DFT results

[r2SCAN meta-GGA] La₂NiPt (space group Amm2, #38): width of the energy range where the principal components of Re ε differ in sign = 0.00 eV, absorptive part ε_2 of the interband dielectric function averaged from 800 to 2500 nm = 20
[r2SCAN+U] CuMgCoF₆ (space group C2/c, #15), at 300 K: phonon frequency below which 50% of the heat is carried for a grain size of 100 nm = 83 cm-1, phonon frequency below which 90% of the heat is carried for a grain size of 100 nm = 234 cm-1
[r2SCAN shifted to the HSE06 gap + SOC] CsTlAg2Cl4 (space group I222): direct absorption edge (α = 1 μm⁻¹) = 3.99 eV, calculated excess of the optical onset over the energy gap = 0.66 eV, direct absorption edge (α = 10 μm⁻¹) = 4.54 eV, α_direct at λ = 589 nm = 0.00 per μm, ideal solar cell efficiency for a 0.5 μm thick absorber with direct absorption only = 0.1 %
[r2SCAN+rVV10] V2Se9 (space group C2/c): F_vib(50 K) = 30 meV per atom, F_vib(100 K) = 25 meV per atom, F_vib(200 K) = 4 meV per atom, F_vib(298 K) = -28 meV per atom, F_vib(600 K) = -170 meV per atom, F_vib(1000 K) = -417 meV per atom
[r2SCAN meta-GGA] Mg₃Sn₅ (space group P4/mmm, #123): ΔE_f = 0.02 eV per atom
[r2SCAN meta-GGA] NaAl(AsO₄)F (space group C2/c, #15): avg. on-site spring constant k of Na = 62 N/m, avg. on-site spring constant k of Al = 319 N/m, avg. on-site spring constant k of As = 830 N/m, avg. on-site spring constant k of O = 298 N/m, avg. on-site spring constant k of F = 170 N/m
[r2SCAN+U] Mg₂FeAsO₆ (space group R3, #146), at 600 K: intragranular κ_lat along the a axis (grain size 100 nm) = 4.5 W/mK, intragranular κ_lat along the b axis (grain size 100 nm) = 4.5 W/mK, lattice contribution to the thermal conductivity along c within one grain of size 100 nm = 4.1 W/mK
[r2SCAN+U] CuMnAsO₆ (space group P3̄1c, #163): Cu atomic magnetic moment μ(Cu) = -0.96 μB, Mn atomic magnetic moment μ(Mn) = 2.50 μB, O atomic magnetic moment μ(O) = -0.15 μB
[r2SCAN meta-GGA] Mg₂Co₅NiB₂ (space group P4/mbm, #127): magnetic moment = 0.41 Bohr magnetons per atom
[r2SCAN meta-GGA] MgZnGa4 (space group P-1): Drude plasma energy ħΩ_p = 4.90 eV, v_F,rms = 8.22 ×10⁵ m/s, product of electrical resistivity ρ and carrier mean free path λ = 18.1 ×10⁻¹⁶ Ω m², lowest free-carrier plasma energy = 4.14 eV, highest plasma frequency ω_p in any direction = 5.65 eV, resistivity–mean free path product along the best axis = 14.4 ×10⁻¹⁶ Ω m²
[DFT (PBE)] cubic LaH₂: magnetic moment = 0.00 Bohr magnetons per atom
[r2SCAN and r2SCAN+rVV10] hexagonal Ge2Sb2Te5 (space group P-3m1) (remark: has imaginary modes): optical dielectric constant = 48.3, optical refractive index = 6.95, Δn = 1.612, sub-bandgap reflectance = 0.560, electronic polarizability = 60.3 Å³ per formula unit, highest polar longitudinal optical phonon frequency = 173 cm-1; vs observed: Ge2Sb2Te5 (alloy, Fm-3m): electronic permittivity 37.1 (film, FTIR reflectance and ellipsometry); Ge2Sb2Te5 (hexagonal, P-3m1): refractive index 3.9 (film, at 650 nm)
[r2SCAN meta-GGA] SrNiSn2Ge (space group I4mm): elastic constant C11 = 115 GPa, elastic constant C12 = 46.2 GPa, elastic constant C13 = 47.2 GPa, elastic constant C33 = 121 GPa, elastic constant C44 = 38.2 GPa, elastic constant C66 = 38.3 GPa
[r2SCAN meta-GGA] La₂CuGa (space group Pmmn, #59): mass density = 6.87 g/cm3, energy relative to competing phases = 42 meV per atom, cohesive energy per atom = 4.05 eV per atom, D(E_F) = 0.59 per eV per atom
[r2SCAN+rVV10] RbMnThS₄ (space group P1̄, #2): electron DOS effective mass = 4.3 m₀, electron effective density of states (Nc) at 300 K = 2.2e+20 per cm³, ΔE to next CB (same spin) = 0.02 eV, m_h* = 6.6 m₀, m_h* (DOS) = 7.0 m₀, effective DOS N_v (T = 300 K) = 4.6e+20 per cm³
[r2SCAN+rVV10] C₁₉H₁₇NO₂ (space group P1̄, #2): distance to the convex hull = 196 meV per atom, cohesive energy per atom = 5.13 eV per atom, mass density = 1.43 g/cm3